AlN(0001)B (P6_3mc) on top of HfO2(111) (Fm-3m), fit 2
functional: r2SCAN+rVV10
interface separation energy: 3.13 J/m2
shortest nearest-neighbor distance across the interface: 1.90 Å
interface dipole barrier: 0.853 eV

Fe2RbS3 (Cmcm)
functional: r²SCAN
splitting between the top valence band and the next same-spin band: 0.00 eV

Bi2Cd3F10O (P1)
functional: r2SCAN+rVV10
average volume per atom: 14 A^3/atom

glaserite-type Cr2K3NaO8
functional: HSE
calculated minimum direct band gap: 4.51 eV
calculated band gap with SOC: 4.49 eV

BO12S3Y (C2/c), beryllium at the boron position (Be_B)
functional: r2SCAN with HSE06 band edges
remark: further charges may be stable
emission bandwidth at room temperature for electron capture by a center of charge 0: 0.89 eV

Cd2Cl3F (C2/m)
functional: r2SCAN+rVV10
E_above_hull: 47 meV per atom
E_coh per atom: 2.90 eV per atom
ρ: 4.00 g/cm3

CoMn (Pm-3m)
functional: HSEsol
net magnetization: 2.7 μ_B/atom

Ni2SbSnZr2 (I-42d)
functional: r²SCAN
unscreened Drude plasma energy: 3.42 eV
minimum principal-axis bare plasma energy ħω_p,min: 3.30 eV
lowest bulk plasmon energy: 0.84 eV
transparency bandwidth above the plasmon resonance: 0.11 eV
solar energy absorption of an opaque layer: 57 %
VLT (10 nm film): 24 %

rock-salt LaP (Fm-3m), (111) surface, ending in half a plane of La over P
functional: r2SCAN+rVV10
mean of the two principal surface stresses (tension positive): -0.5 N/m

Nb2PdRuSn2 (I-42d), (101) face, outermost layer half a plane of NbSn, subsurface Pd, from the bulk band edges
functional: HSE
surface ionization energy: 4.9 eV

1L-CdCl2/1L-MoTe2
functional: r2SCAN+rVV10 with HSE06 band edges
ΔEc (CdCl2 relative to MoTe2): 0.157 eV

NiAs-type MgTe
functional: an optimally tuned hybrid with spin-orbit coupling
calculated VBM–CBM gap: 1.6 eV
expt.: MgTe (F-43m): band gap = 3.6 eV

Bi0.5Gd1.5Sn2O7 (Fd-3m), randomly mixed alloy
functional: r²SCAN
remark: The cell didn't keep the structure that is given, since the atoms of one kind of site moved 0.09 Å together, so its values are those of a distorted form
mixing enthalpy: -2.3 meV per atom
regular-solution interaction parameter: -0.068 eV per shared site
net spin moment ms: 0.00 μ_B/atom
ρ: 7.87 g/cm3
unit-cell volume increase over the Vegard value: 0.2 %

Nb4MoGe3 (I4/mcm)
functional: r²SCAN
partial DOS of Nb 4d states at EF per eV and Nb atom: 0.81
partial DOS of Mo 4d states at EF per eV and Mo atom: 0.88
partial DOS of Ge 4s states at EF per eV and Ge atom: 0.013
partial DOS of Ge 4p states at EF per eV and Ge atom: 0.13

As3Cd2I (C2/c)
functional: r2SCAN+rVV10
occupied I 5p band center relative to the valence band maximum: -2.51 eV

Ta3W2 (I4/mmm), cell parameters taken from Ta3Nb2
functional: r²SCAN
density of states within about 0.2 eV of the Fermi energy: 0.906 states/eV per atom
Drude plasma energy ħω_p averaged over directions: 6.488 eV
basal-plane Drude plasma energy ħω_p: 6.965 eV
Drude plasma frequency for light polarized along c: 5.410 eV
(ρλ)_avg over directions: 7.042 10⁻¹⁶ Ω m²
resistivity–mean free path product in the basal plane: 6.025 10⁻¹⁶ Ω m²

CoNbSe2 (P-4m2), biaxially strained by +3.6% in the (001) plane
functional: vdW-DF-cx
average volume per atom: 21 A^3/atom

Cu2Ga2TaSe5 (P1)
functional: r2SCAN+rVV10
net magnetization: 0.0 μ_B/atom

CuZn2 (Cmcm)
functional: r²SCAN
real part of the dielectric function at 633 nm: -6.1
imaginary relative permittivity (2nk) at 633 nm: 6.6

BaO3Sn (P4/mmm), neutral oxygen vacancy defect (Vac_O) (site 1 of 2), referenced to the elemental phases, 30 atoms per supercell, biaxial ε∥ = -3% in (001)
functional: MACE-MPA-0 (machine-learned potential)
defect formation energy: 3.6 eV

O3PbSn (R-3)
functional: GGA-PBEsol
remark: without LO-TO splitting
highest phonon wavenumber at q = 0 (without LO–TO splitting): 610 cm^-1

AgRaS3Y (C2/m)
functional: r2SCAN+rVV10
calculated minimum direct band gap: 1.39 eV
calculated band gap with SOC: 1.35 eV

Ca2MgSbN (P4/mmm), holes
functional: r2SCAN with spin–orbit coupling
remark: The undoped crystal's own electrons and holes change the coefficient by 10 μV/K or more up to 10¹⁹ per cm³ at 300 K, up to 10¹⁹ at 600 K and up to 10²⁰ at 900 K, and the second set's often at heavier doping and lower temperature too. Those values hang on the gap, and on giving electrons and holes the same relaxation time. r2SCAN usually makes a gap too narrow. HSE06 gives these bands a gap of 0.05 eV
S at carrier concentration 1e+18 cm⁻³ and T = 600 K: 37 μV/K
S at carrier concentration 1e+19 cm⁻³ and T = 600 K: 91 μV/K
S at carrier concentration 1e+20 cm⁻³ and T = 600 K: 89 μV/K

Ni2PtSr (R-3m)
functional: r²SCAN
color coordinate L*: 76
CIELAB a*: 3
colour coordinate b*: -2
CIELAB chroma C*: 4

AuCaSb (R3m)
functional: r2SCAN+rVV10
Im ε_inter at ħω = 3 eV: 14
Im ε_inter at ħω = 5 eV: 6.9

AuNaS (P6_3/mmc)
functional: GGA-PBEsol
formation energy per atom: -0.5 eV per atom

As2Ba3O8 (R-3m), fluorine at the oxygen position (F_O), growth environment most conducive to this defect, lattice site 6c (0, 0, 0.33)
functional: r2SCAN with HSE06 band edges
E_f(q = +1, EF = E_VBM): -2.11 eV
E_f(q = 0, EF = E_VBM): 1.91 eV
E_f(q = -1, EF = E_VBM): 5.09 eV

Ca3NdCu2Al2O10 (P21)
functional: r²SCAN
ρ: 4.63 g/cm3
E_hull (compound itself excluded from the hull): 51 meV per atom
electronic density of states at the Fermi level N(EF): 0.09 per eV per atom

Ir5Mg (R32)
functional: r²SCAN
average volume per atom: 14 A^3/atom

Ba4I3P (Cmmm)
functional: r2SCAN+rVV10
small-sphere absorption in water over the 400–700 nm range: 9.6 μm²/μm³
small-sphere absorption in water over the 700–1350 nm range: 31 μm²/μm³

Bi2BrHoO4 (P4/mmm)
functional: r²SCAN
occupation n_2p per O atom: 5.0
occupied O 2p band center relative to the valence band maximum: -2.46 eV
occupation n_4p per Br atom: 5.6
occupied Br 4p band center relative to the valence band maximum: -1.76 eV

MoSi (P4/nmm)
functional: r²SCAN
ρ: 7.40 g/cm3
E_hull (compound itself excluded from the hull): 57 meV per atom
E_coh per atom: 5.51 eV per atom
electronic density of states at the Fermi level N(EF): 0.30 per eV per atom